First-principles data

## cubic Rb2GeF6
PBE0 results
formation energy per atom: -2.89 eV per atom

## Pb2BiVO6 (Cmc21)
r²SCAN results
formation energy per atom: -1.80 eV per atom

## Fe12GaN4 (Im-3)
r²SCAN results
formation energy per atom: -0.02 eV per atom

## B2 NiAl
SevenNet-0 (machine-learned potential) results
formation energy per atom: -0.67 eV per atom
expt.: formation enthalpy -120 kJ/mol (by oxide melt solution calorimetry)

## Sc6Be5Si7 (P-62m), non-spin-polarized
r²SCAN results
formation energy per atom: -0.63 eV per atom

## Lu2ZrB6 (R-3m)
PBEsol results
formation energy per atom: -0.86 eV per atom

## CaZr2N3 (Immm)
PBEsol results
formation energy per atom: -1.74 eV per atom

## Rh2HfS6 (P-31m)
r²SCAN+D4 results
formation energy per atom: -0.82 eV per atom